When YSF (space group P213) is calculated with an estimate of Ce³⁺'s light (PBEsol ΔSCF and a learned potential's force constants, scaled to measurement), the est. Ce(III) 5d-to-4f transition energy in emission is 3.29 eV.